Compound	Space group	Case	Theory	Cell volume per atom [Å3/atom]	lab value
BaSn<sub>2</sub>	Imma	-	DFT (LDA)	31.7	BaSn2 (P-3m1): volume = 34.65 Å³/atom (293 K, diffraction)
Pb<sub>2</sub>CdS<sub>3</sub>	I4/mmm	-	DFT-PBEsol	24.0	-
Cs<sub>3</sub>Li<sub>2</sub>NpBr<sub>9</sub>	P-3m1	-	r2SCAN+rVV10	33.2	-
Cd<sub>5</sub>GeCl<sub>12</sub>	C2/m	-	r2SCAN+rVV10	24.8	-
helvine (Be<sub>3</sub>Mn<sub>4</sub>Si<sub>3</sub>O<sub>12</sub>S)	-	-	revPBE	12.8	volume = 12.14 Å³/atom (diffraction)
YTlSSe	P-6m2	[0001] axis strained uniaxially by -1.2%	DFT-r2SCAN	27.5	-
Mg2ScCu	F-43m	-	MACE-MPA-0 (machine-learned potential)	19.0	-
ScPtGa5	P4/mmm	-	DFT-r2SCAN	17.3	-
MgSnO<sub>3</sub>	Cmcm	-	rigid-ion Morse (force field)	11.0	-
L12 PdCu3	Pm-3m	-	DFT-r2SCAN	12.4	volume = 12.56 Å³/atom (diffraction)
Ag<sub>3</sub>Pd<sub>2</sub>Sn	C2	-	DFT-PBEsol	16.6	-
ordered LiMg<sub>0.5</sub>Zn<sub>0.5</sub>F<sub>3</sub>	R3	-	DFT-r2SCAN	10.0	-
C<sub>10</sub>H<sub>8</sub>Br<sub>2</sub>Cl<sub>2</sub>N<sub>2</sub>Pd	P-1	pressurized to 0.5 GPa	r2SCAN+D3(BJ)	13.2	C10H8Br2Cl2N2Pd (P-1) at ambient pressure: volume = 14.00 Å³/atom (150 K, diffraction)
FeB-type MnB	Pnma	-	SCAN	8.3	volume = 8.59 Å³/atom (300 K, diffraction)
Mg<sub>30</sub>ZnVO<sub>32</sub>	P4/mmm	-	r2SCAN+U	9.3	-
Fe<sub>7</sub>(PO<sub>4</sub>)<sub>6</sub>	P-1	-	r2SCAN+U	11.2	volume = 11.43 Å³/atom (diffraction)
RhPdP	P4/nmm	-	DFT-r2SCAN	14.4	-
HgSnS	Cmcm	pressurized to 1.5 GPa	rev-vdW-DF2	25.2	-
TlPbI<sub>3</sub>	Cmcm	-	AM05	41.5	volume = 40.81 Å³/atom (diffraction)
LaVI5O16	P21/c	-	SCAN	15.3	volume = 15.52 Å³/atom (293 K, diffraction)
Nb<sub>5</sub>Pt	Cmmm	-	DFT-r2SCAN	17.4	-
Ru<sub>4</sub>O<sub>3</sub>F<sub>9</sub>	P1	-	DFT-r2SCAN	12.1	-
Ga3AlAs3Sb	R3m	-	GFN1-xTB (tight binding)	24.6	-
GdLu<sub>3</sub>O<sub>6</sub>	R3	-	DFT-r2SCAN	14.0	-
CsV<sub>3</sub>Se<sub>2</sub>S	P2<sub>1</sub>/m	-	r2SCAN+D4	24.2	-
Mg<sub>3</sub>V<sub>2</sub>O<sub>8</sub>	Cmce	(100) plane strained biaxially by +1.5%	MACE-MPA-0 (machine-learned potential)	11.7	-
ordered Hg<sub>0.75</sub>Cd<sub>0.25</sub>Te	P-43m	-	r2SCAN+rVV10	34.7	-
Ga<sub>2</sub>BiSb	P-4m2	-	AM05	30.3	-
ordered Hg<sub>0.5</sub>Cd<sub>0.5</sub>O	C2/m	-	r2SCAN+rVV10	15.0	volume = 15.04 Å³/atom (diffraction)
BaPb<sub>2</sub>Te<sub>3</sub>	P-3m1	(0001) plane strained biaxially by +1%	rMS-RPBEl	38.5	-
SrAlGeN<sub>3</sub>	Cc	-	r2SCAN+rVV10	13.1	-
Fe4(OH)12·H2O	P1	-	r2SCAN+U	7.3	-